Q: What does r2SCAN+rVV10 with HSE06 band edges give for a missing Nb atom (V_Nb) in NbAg3Se2S2 (Cmm2)?
A: The unpaired electron number in the q = +1 state is 0.00, the unpaired electron number in the q = 0 state is 1, the unpaired electron number in the q = -1 state is 0.00, the unpaired electron number in the q = -2 state is 1, the unpaired electron number in the q = -3 state is 0.00 and the unpaired electron number in the q = -4 state is 1.

Task: estimate the PET-OMat-S (machine-learned potential) result for InYSSe (R3m) (remark: without LO-TO splitting).
Answer: top zone-centre optical mode 231 1/cm

Task: estimate the DD-r2SCANH result for zinc-blende beryllium selenide (F-43m).
Answer: calculated bandgap energy 4.00 eV
Measurements on it find a band gap of 4.2 eV.

Q: What does r²SCAN give for NiLaAs (I41md)?
A: The formation enthalpy is -1.17 eV atom⁻¹.

Task: estimate the HSE result for rutile zinc(II) fluoride (P42/mnm).
Answer: formation enthalpy -2.48 eV atom⁻¹
Measurements on ZnF2 (P42/mnm) find a formation enthalpy of -764.4 kJ/mol (298 K, fluorine bomb calorimetry).

Task: estimate the r²SCAN result for RhNb2Ti3 (Cmmm).
Answer: shear modulus of elasticity 45.7 GPa, modulus of elasticity 125 GPa, Poisson's ratio ν 0.37, calculated density 7.32 g/cm3, bulk modulus (K) 157 GPa and A^U 0.28

Q: What does r²SCAN give for AlVO4 (I-4) (remark: signs depend on the cell's orientation)?
A: The electrooptic constant r51 is -2.45 pm/V, the electrooptic constant r13 is -2.21 pm/V, the electrooptic constant r41 is -0.31 pm/V and the electrooptic constant r63 is -0.31 pm/V.

Task: estimate the r2SCAN + SOC result for hole carriers in monoclinic lanthanum orthotantalate.
Answer: maximum power factor per unit relaxation time (PF/τ) at room temperature 11 ×10¹⁰ W/(m K² s), maximum power factor per unit relaxation time (PF/τ) at 600 K 18 ×10¹⁰ W/(m K² s) and maximum power factor per unit relaxation time (PF/τ) at 900 K 19 ×10¹⁰ W/(m K² s)

Q: What does r²SCAN give for GdAg2O4 (C2/c)?
A: The mh* (18° from c) is 5.3 m₀, the hole effective mass mh* at 18° from the (100) normal is 15 m₀ and the effective mass of holes in the b direction is 49 m₀.

Task: estimate the r²SCAN result for copper zinc tin sulphide (I-42m) (-1.5% uniaxial strain along [100]).
Answer: frequency of the lowest Γ-point optical mode (negative values denote imaginary frequencies) 74.34 1/cm, lattice thermal conductivity (κxx + κyy + κzz)/3 at room temperature 9.839 W m-1 K-1, 300 K lattice thermal conductivity (LTC) transverse to the c axis 10.18 W m-1 K-1, c-axis phonon thermal conductivity κph at room temperature 9.165 W m-1 K-1 and κl,avg (300 K, no isotope scattering) 9.966 W m-1 K-1
Experimentally, unstrained Cu2ZnSnS4 (I-42m) has a thermal conductivity of 3 W/(m K) (300 K, measured total conductivity of a poor electrical conductor).

Q: What does r2SCAN+rVV10 give for PtAg3Br2Cl6 (C2/m)?
A: The Fermi-level density of states g(EF) in the presence of SOC is 0.58 per eV per atom.

Task: estimate the optB88-vdW result for SnGeSeTe (P21/m).
Answer: average volume per atom 29.1 Å³/atom

Task: estimate the r2SCAN+rVV10 result for MgInSb (Pnma) (at 300 K).
Answer: a-axis phonon thermal conductivity κph 0.49 W m-1 K-1, lattice contribution to the b-axis thermal conductivity 0.62 W m-1 K-1 and κ_lat (c axis) 0.62 W m-1 K-1

Q: What does GGA-PBEsol give for AgHg5Cu (I4mm)?
A: The calculated bandgap energy is 0.00 eV.

Task: estimate the r²SCAN result for Pr3Rh4Sn13 (Pm-3n).
Answer: electric field gradient Vzz at Rh 2.26 ×10²¹ V/m² and EFG asymmetry parameter η at the Rh site 0.00

Q: What does r²SCAN give for Li2Mo3S4 (P1)?
A: The electron band mass is 1.30 m₀.

Task: estimate the r²SCAN result for Y2PdPt3Si4 (P-4m2).
Answer: Im ε_inter at ħω = 3 eV 9.7 and Im ε_inter at ħω = 5 eV 8.1

Q: What does r2SCAN+U give for strontium manganese trioxide (C2221) (at 300 K)?
A: The a-axis phonon thermal conductivity κph is 3.1 W m-1 K-1, the lattice contribution to the b-axis thermal conductivity is 3.3 W m-1 K-1 and the κ_lat (c axis) is 3.5 W m-1 K-1.

Task: estimate the HSE result for Au2MnF8 (P21/c).
Answer: maximum absolute local magnetic moment on Mn (atomic-sphere integration) 4.22 μB

Task: estimate the r2SCAN+rVV10 result for a neutral missing Te atom (V_Te) in TaFeTe3 (P21/m) (site 2e at 0.79 0.25 0.0, Te-rich).
Answer: formation energy E_f 2.40 eV

Task: estimate the r²SCAN result for BeHgS2 (Cm) (+1.5% biaxial strain in the (001) plane).
Answer: average volume per atom 19.7 Å³/atom

Q: What does r2SCAN+U give for NpPa2O6 (P-3m1)?
A: The plasma frequency ωp is 1.24 eV, the RMS Fermi velocity is 1.62 ×10⁵ m/s, the resistivity–mean free path product (ρλ) is 55.0 ×10⁻¹⁶ Ω m², the lowest Drude plasma frequency is 0.30 eV, the maximum Drude plasma frequency is 1.50 eV and the electrical resistivity times electron mean free path (ρ·λ) for transport along the best axis is 37.7 ×10⁻¹⁶ Ω m².

Q: What does rVV10 give for C6H4Br2O2Se (Pc) (at 1 GPa) (remark: doubtful)?
A: The reciprocal of the direction-averaged inverse hole effective mass is 4.177 m₀.

Q: What does r²SCAN give for α-zirconium monosilicide(210) surface (Pnma) (terminated by Si over Zr)?
A: The work function Φ is 4.13 eV.

Q: What does r²SCAN give for GeSe (C2/m)?
A: The shear modulus of elasticity is 7 GPa and the modulus of elasticity is 18 GPa.

Q: What does vdW-DF-cx give for a substitutional C impurity at the N site (C_N) in CaSr4B3N6 (Im-3m) (1 in 12)?
A: The density of states within about 0.4 eV of the Fermi energy is 0.302 states/eV per atom.

Task: estimate the HSE result for Pb2HgZnSe4 (Pm).
Answer: average volume per atom 32.3 Å³/atom

Task: estimate the r²SCAN result for the Te–Te complex (Te_Si–Te_Si) in diamond cubic elemental silicon.
Answer: binding energy Eb for Te_Si (q = +1) + Te_Si (q = +1) -> (Te_Si–Te_Si) (q = +2) (energy released on pairing) 0.82 eV, binding energy Eb for Te_Si (q = 0) + Te_Si (q = +1) -> (Te_Si–Te_Si) (q = +1) (energy released on pairing) 1.01 eV and binding energy Eb for Te_Si (q = 0) + Te_Si (q = 0) -> (Te_Si–Te_Si) (q = 0) (energy released on pairing) 0.97 eV

Task: estimate the r²SCAN result for BiNi2Y5(001) surface (I4/mcm) (terminated by half a plane of Bi over 2 Y).
Answer: out-of-plane displacement of outer bismuth atoms (positive away from the slab centre) -0.10 Å

Q: What does r²SCAN give for IrFeTi2Sb2 (R3m) (remark: metallic, and in good metals electrons carry most of the heat)?
A: The ratio of bulk modulus to shear modulus is 2.05, the longitudinal wave speed cL is 4.98 km s⁻¹, the transverse elastic wave velocity vt is 2.71 km s⁻¹, the Debye sound velocity vD is 3.02 km s⁻¹, the characteristic Debye temperature Θ is 339 K and the minimal lattice thermal conductivity (k_min) is 0.82 W m-1 K-1.

Q: What does OFR2 give for GaLaAlCa (F-43m)?
A: The formation enthalpy is -0.41 eV atom⁻¹.

Task: estimate the r²SCAN result for Mg2Ag5Zn (Pbam).
Answer: free-carrier plasma energy without interband screening 8.13 eV, minimum unscreened plasma energy over polarizations 7.95 eV, lowest plasmon energy 7.95 eV, −ε′/ε″ (633 nm) 1.7, αs (opaque sample) 15 % and visible transmittance T_vis at a film thickness of 10 nm 34 %